First-principles data

[r2SCAN+rVV10] AlGa₃N₄(010) (Cm) [wurtzite (11-20)] grown on BiTaO₄(010) (Pnna): work of separation = 1.32 J/m², shortest distance across = 1.86 Å, interface dipole = 2.19 eV
[LDA] Al₂GaPSb₂(100) surface [Imm2, No. 44], slab thickness = 8.4 Å: calculated smallest direct gap = 1.128 eV
[r2SCAN] Cr-Mn-Fe-Ga compound CrMnFeGa [F4̄3m, No. 216], neutral Cr_Mn, periodic cell with 32 atoms (remark: doubtful): density of states within about 0.4 eV of the Fermi level = 0.923 states/eV per atom, spin polarisation near the Fermi level = -21.76 %, net spin moment of the cell = 20.97 μB, largest spin moment on one atom = 2.891 μB
[r2SCAN] Ag₂ReCl₆ (silver hexachlororhenate) [Fm3̄m, No. 225]: calculated band gap = 1.03 eV
[r2SCAN+rVV10] calcium yttrium selenide Ca₂Y₃Se₆ [C2/m, No. 12]: interband ε2 (0.5 eV) = 0.16, interband ε2 (0.75 eV) = 0.05, interband ε2 (1 eV) = 0.02, interband ε2 (1.25 eV) = 0.02, interband ε2 (1.5 eV) = 0.07, interband ε2 (2 eV) = 0.20
[r2SCAN shifted to the HSE06 gap] UNd₃O₆Cl₃ [P6₃/m, No. 176]: refractive index at long wavelengths = 2.11, electronic permittivity = 4.44, refractive index at 589 nm = 2.17, birefringence at long wavelengths = 0.039, birefringence at 589 nm = 0.045, Abbe number = 24
[r2SCAN] brannerite-type CuV2O6 [C2/m]: formation energy = -2.12 eV/atom
[HSE06 with spin–orbit coupling] ZnAl2Se3S [P1], electrons: highest power factor over relaxation time (300 K) = 7.7 ×10¹⁰ W/(m K² s), highest power factor over relaxation time (600 K) = 28 ×10¹⁰ W/(m K² s), highest power factor over relaxation time (900 K) = 55 ×10¹⁰ W/(m K² s)
[r2SCAN+rVV10] SrPd₂(110) (Fd3̄m) grown on ScPtSb(110) (F4̄3m): shortest distance across = 2.53 Å, interface dipole = -0.31 eV
[r2SCAN] calcium gold silicide Ca₂Au₆Si [Fm3̄m, No. 225]: unscreened plasma energy of free electrons = 6.40 eV, lowest plasmon = 10.81 eV, plasmonic quality −ε1/ε2 at 633 nm = 0.71, sunlight absorbed by an opaque piece = 25 %, daylight through a 10 nm film = 28 %, mean interband ε2 from 800 to 2500 nm = 33
[HSE06] strontium technetium oxide SrTcO₃ [Cmc2₁, No. 36]: calculated band gap = 2.69 eV
[r2SCAN with spin–orbit coupling] Sc-Hf-Fe compound Sc₂HfFe₉ [R3̄m, No. 166]: magnetic anisotropy constant = -0.98 MJ/m³, magnetic anisotropy energy = -0.12 meV per magnetic atom, spin magnetisation = 1.27 T
[evGW0@r2SCAN] GeCl₃ [R3̄, No. 148]: calculated band gap = 7.11 eV
[PBEsol+D3(BJ)] barium gold gallium germanide BaAu₂GaGe [I4̄m2, No. 119], -2.25% (110) biaxial strain: density of states within about 0.2 eV of the Fermi level = 0.443 states/eV per atom, energy relative to the unstrained cell = 5.546 meV/atom, mean in-plane stress, positive in tension = -1.727 GPa
[r2SCAN+rVV10] MgInAlTe4 [I-4]: formation energy = -0.65 eV/atom
[r2SCAN+rVV10] PbS(110) (Fm3̄m) grown on PrScO₃(001) (Pnma): work of separation = 1.07 J/m², shortest distance across = 2.29 Å, interface dipole = 0.0642 eV
[r2SCAN] Rh5In4Ga [P4/mmm]: resistivity times mean free path along worst axis = 17.7 ×10⁻¹⁶ Ω m²
[r2SCAN+rVV10] DyH₂(111) (Fm3̄m) grown on Si(110) (Fd3̄m): shortest distance across = 2.72 Å, interface dipole = -2.24 eV
[r2SCAN shifted to the HSE06 gap] potassium sodium plutonium oxide K₃NaPu₂O₉ [P3̄m1, No. 164]: onset of direct absorption at 1 per μm = 2.87 eV, calculated onset above band gap = 0.02 eV, onset of direct absorption at 10 per μm = 3.11 eV, direct absorption at 589 nm = 0.00 per μm, efficiency of an ideal solar cell 0.5 μm thick by direct absorption = 6.1 %
[r2SCAN] Mg-Hf-Rh-Zn compound MgHfRhZn [F4̄3m, No. 216]: absorption of a small sphere in water (400 to 700 nm) = 16 μm²/μm³, absorption of a small sphere in water (700 to 1350 nm) = 7.3 μm²/μm³
[r2SCAN] Sc-Pd-Sn compound ScPd₃Sn [Cmcm, No. 63]: resistivity times mean free path along worst axis = 26.9 ×10⁻¹⁶ Ω m²
[r2SCAN] Ba₂HFI₂ [P4̄m2, No. 115], 1/1 SL (remark: doubtful): hole mass (harmonic mean over directions) = 1.703 m_e
[PET-OMAD-S (machine-learned potential)] θ-CuAl₂ [I4/mcm, No. 140]: volume = 14.5 Å³/atom; vs lab value: volume 14.96 Å³/atom (diffraction)
[r2SCAN] yttrium palladium arsenide YPd₆As₄ [P6̄m2, No. 187]: formation energy = -0.59 eV/atom